DFT results

Sc4ZrAl5 [P4/mmm, #123]
functional: r2SCAN
N_3d(E_F) of Sc in states/(eV·Sc atom): 0.63
N_4d(E_F) of Zr in states/(eV·Zr atom): 1.16
N_3p(E_F) of Al in states/(eV·Al atom): 0.11

PuVO5 [C2/c, #15]
functional: r2SCAN+U
V-site V_zz: -1.82 ×10²¹ V/m²
quadrupole asymmetry parameter for vanadium: 0.13
V quadrupolar coupling magnitude: 2.28 MHz
highest zero-field quadrupole resonance frequency of the V nuclei: 0.488 MHz

Np2AmO6 [P-3m1, #164]
functional: r2SCAN+U
volume per atom: 13.2 Å³ per atom

Ta2WCo9 [P-3m1, #164], (0001)-oriented surface, film thickness 12.4 Å
functional: HSE06
mean density of states in a window of roughly ±0.2 eV centred on E_F: 0.470 states/eV per atom

S [Pbcn, #60]
functional: r2SCAN+D4
modulus of elasticity in shear: 3 GPa
Young's modulus: 9 GPa
experiment: S (Fddd): Young's modulus = 19.4 GPa; S (orthorhombic, Fddd): shear modulus = 5.3 GPa (single crystal, 298 K, isotropic aggregate value)

LiCdSb [Pbca], temperature: 300
functional: Boltzmann equation in PET-MAD, on a structure that the potential relaxed and DFT didn't
directionally averaged lattice contribution to the thermal conductivity at 300 K (MLFF + BTE): 1.14 W m-1 K-1
MLIP-BTE lattice thermal conductivity κ_L in the best-conducting direction at 300 K: 1.34 W m-1 K-1
LTC in the most thermally resistive direction at 300 K from the phonon Boltzmann equation with MLIP force constants: 0.99 W m-1 K-1
anisotropy factor κ_lat(max)/κ_lat(min) at T = 300 K from the BTE with MLIP force constants: 1.35
κ_L,avg (300 K, isotopically pure, BTE, MLIP): 1.14 W m-1 K-1
MLIP-predicted mean relative line width of the phonon modes at 300 K from the Peierls-Boltzmann equation: 7.30 %
experiment: LiCdSb (F-43m): thermal conductivity = 3.2 W/(m K) (polycrystal, 303 K, less the electrons' part, laser flash)

In6MoO12 [R-3], holes
functional: r2SCAN + SOC
remark: The holes are so heavy that they may hop rather than move in bands, which the calculation assumes
largest ratio of power factor to scattering time at 300 K: 10 ×10¹⁰ W/(m K² s)
largest ratio of power factor to scattering time at 600 K: 15 ×10¹⁰ W/(m K² s)
largest ratio of power factor to scattering time at 900 K: 17 ×10¹⁰ W/(m K² s)

K2GeCl6 [I4/m, #87], +1.5% shear deformation between [100] and [001]
functional: PBEsol
static relative permittivity: 7.7

RbLa3Hf4Ta2Te2O24 [P-3]
functional: r2SCAN
bulk modulus: 91 GPa

Mg2Ag30F [P4/mmm, #123], spin-unpolarized
functional: r2SCAN
formation enthalpy: -0.12 eV/atom

Mo2InGaO8 [Imm2]
functional: PBEsol
mean density of states in a window of roughly ±0.4 eV centred on E_F: 0.384 states/eV per atom
spin polarization near the Fermi level: 38.02 %
maximum spin magnetic moment on a single atom: 0.674 μ_B

CsLiB2Br8 [R-3, #148]
functional: r2SCAN+rVV10 shifted to the HSE06 gap
direct absorption edge (α = 1 μm⁻¹): 6.04 eV
calculated E_onset − E_g: 0.03 eV
direct absorption edge (α = 10 μm⁻¹): 6.37 eV
α_dir(589 nm): 0.00 per μm
η_max of an ideal 0.5 μm thick solar cell (direct transitions only): 0.0 %